the GaAs0.5Sb0.5/In0.5Al0.5As heterojunction grown on In0.9Ga0.1As(001) was studied in HSE06+SOC, where its band offset CBM(second layer) − CBM(first layer) equals 0.120 eV, its band offset VBM(first layer) − VBM(second layer) equals 0.598 eV, its calculated bandgap of the first layer equals 0.402 eV and its calculated bandgap of the second layer equals 1.12 eV. Measurements on CoB (Pnma) find a volume of 7.86 Å³/atom (diffraction). CoB (R-3m) was studied in r²SCAN, where its cell volume per atom equals 8.3 A^3/atom. Within r2SCAN+rVV10, HoN3O9 (P2_1/c, no. 14) (remark: 4f levels left out) is found to have an energy cost of exfoliation per unit area (ΔE_exf) of 15.6 meV/Å², an energy per atom required to isolate a layer from the bulk of 17 meV per atom, an ionisation energy I of the free-standing layer of 8.61 eV, an E_vac − E_CBM (monolayer) of 4.69 eV and a layer height h from lowest to highest nucleus of 9.56 Å. Au (111) (Fm-3m) on SnNb2O6 (100) (C2/c) was studied in r2SCAN+rVV10 with HSE06 band edges (remark: this method failed a lab check: a barrier's change between two metals on one substrate), where its φBn equals 0.913 eV and its φBp equals 1.57 eV. Within r2SCAN with HSE06 band edges, yttrium-site magnesium (Mg_Y) in GaY3S6 (Cmc2_1, no. 36) (site 8b at 0.18 0.4 0.09) is found to have a (+1/-1) charge transition level above the VBM of 1.04 eV and a (+1/-1) charge transition level below the CBM of 2.06 eV. Within HSE06, tin-site aluminum (Al_Sn) in SnAu2BaS4 (C222_1, no. 20) is found to have a (0/-1) charge transition level above the VBM of 0.05 eV and a (0/-1) charge transition level below the CBM of 1.43 eV. Within v2-sregTM, Sn4Co (Ccce, no. 68) is found to have a density of states within about 0.2 eV of the Fermi energy of 0.365 states/eV per atom. Within r²SCAN, calcium carbide (Immm, no. 71) is found to have a mean Bader charge on calcium atoms of 1.57 e and a mean Bader charge on carbon atoms of -0.79 e. The (11-20) surface plane of magnesium metastannate (R3c, no. 161) (7.9 Å film) was studied in HSE06, where its mean NN distance equals 1.991 Å, its geometric slab thickness excluding atomic radii equals 7.277 Å and its minimum nearest-neighbour distance equals 1.903 Å. Within r²SCAN, Ac2CaB10O19 (C2, no. 5) is found to have a formation enthalpy of -2.94 eV atom⁻¹. Within r²SCAN, Bi4Pb7Se13 (C2/m, no. 12) is found to have a formation enthalpy of -0.57 eV atom⁻¹. CrRu2Si (Fm-3m, no. 225) was studied in r²SCAN, where its mean Bader basin volume V_Bader of Ru equals 15.5 Å^3, its mean Bader basin volume V_Bader of Cr equals 8.9 Å^3 and its mean Bader basin volume V_Bader of Si equals 10.8 Å^3. Ni(BF4)2 (C2/c) was studied in r2SCAN+U+rVV10, where its specific isochoric heat capacity cv at T = 298 K equals 0.803 J/g·K. CoScSi (Pnma, no. 62) was studied in r²SCAN, where its elastic constant C44 equals 114 GPa, its elastic constant C55 equals 97.4 GPa and its elastic constant C66 equals 106 GPa. Mg24HgZn7O32 (P4/mmm) was studied in r²SCAN, where its ρ equals 4.73 g cm⁻³ and its formation energy ΔEcp relative to the most competing phases equals 52 meV per atom. Within r2SCAN+rVV10, La4As3 (I-43d, no. 220) is found to have a DOS at the Fermi level of 1.05 per eV per atom. MnPb2Cl6 (P4_2/mnm, no. 136) was studied in r2SCAN+U+rVV10, where its mean Mn spin magnetic moment including the spin polarization it induces equals 5 μ_B. Sr2Pt3InSi4 (P-4m2) was studied in r²SCAN, where its real part of the dielectric function at 633 nm equals -4.9 and its imaginary part of the dielectric constant at a wavelength of 633 nm equals 11. Within HSE06, C14H22O4 (P2_1, no. 4) is found to have a calculated Eg^dir of 7.28 eV and a calculated Eg^SOC of 7.25 eV. Within HSEsol, Al8In3NdSb12 (P1, no. 1) (no spin) is found to have a formation enthalpy of -0.26 eV atom⁻¹. Within r2SCAN+SOC, bismuth telluride (P-3m1, no. 164) (remark: The undoped crystal's own electrons and holes change the coefficient by 10 μV/K or more up to 10¹⁹ per cm³ at 300 K, up to 10²⁰ at 600 K and up to 10²⁰ at 900 K, and the second set's often at heavier doping and lower temperature too. Those values, of which some even have their sign reversed, hang on the gap, and on giving electrons and holes the same relaxation time. r2SCAN usually makes a gap too narrow. HSE06 gives these bands a gap of 0.11 eV) is found to have a Seebeck coefficient along a at zero doping and T = 300 K of -108 uV/K, a Seebeck coefficient along a at zero doping and T = 600 K of -72 uV/K, a Seebeck coefficient along a at zero doping and T = 900 K of -53 uV/K, a thermoelectric power of the undoped crystal parallel to the c axis at 300 K of 390 uV/K, a thermoelectric power of the undoped crystal parallel to the c axis at 600 K of 294 uV/K and a thermoelectric power of the undoped crystal parallel to the c axis at 900 K of 256 uV/K. Zr substituting for Hf (site 3 of 3) in Hf5TaC4N2 (P-3m1) (1 in 15) was studied in r²SCAN, where its density of states within about 0.4 eV of the Fermi energy equals 0.178 states/eV per atom. Interstitial Li in wurtzite MgSe (P63mc) (in the growth that favours it most) was studied in r2SCAN+rVV10 with HSE06 band edges, where its charge-state +1 formation energy (EF at the VB maximum) equals -2.13 eV and its charge-state 0 formation energy (EF at the VB maximum) equals 1.49 eV. As measured, Ru (P63/mmc) has a bulk modulus of 348 GPa (hcp, powder, 300 K, diamond-anvil cell x-ray diffraction). Within LDA, hcp ruthenium is found to have a B0 of 369 GPa. Experiment gives EuSe (Fm-3m) a = 6.191 Å (298 K). rock salt europium selenide was studied in optB88-vdW, where its lattice parameter a equals 6.085 Å. Within r2SCAN+rVV10, Bi6Y5Ca (C2/m, no. 12) is found to have an electric field gradient Vzz at Ca of 0.02 ×10²¹ V/m². BiIn2La8 (C2/m, no. 12) was studied in r²SCAN, where its modulus of rigidity equals 18.9 GPa, its elastic modulus equals 48.4 GPa, its Poisson's ratio equals 0.28, its ρ equals 7.00 g cm⁻³, its bulk modulus equals 36.4 GPa and its universal anisotropy index A^U equals 0.41. Within PBEsol, CuSbSe (P2_13, no. 198) is found to have a B0 of 81 GPa. Within LDA, GaNaGeO4 (I-4, no. 82) (remark: doubtful: it relaxed to a cell whose proportions differ from the given one's by over 8%) is found to have a B0 of 45 GPa. Within BEEF-vdW, Li2SrO2 (I4_1/amd, no. 141) is found to have an elastic constant C33 of 155.0 GPa, an elastic constant C44 of 40.87 GPa, a Poisson's ratio (Voigt–Reuss–Hill average) of 0.254, a polycrystalline longitudinal elastic wave velocity vl of 6.023 km s⁻¹, an aggregate shear-wave velocity VS of 3.461 km s⁻¹ and an elastic-constant Debye temperature TD of 473.0 K. ZnMgSe2 (R3m, no. 160) was studied in PBEsol, where its cell volume per atom equals 24.2 A^3/atom. Ga2Pd4ZrSc (P-6m2, no. 187) was studied in r²SCAN, where its reflectance dip wavelength equals 620 nm and its dip reflectance equals 35 %.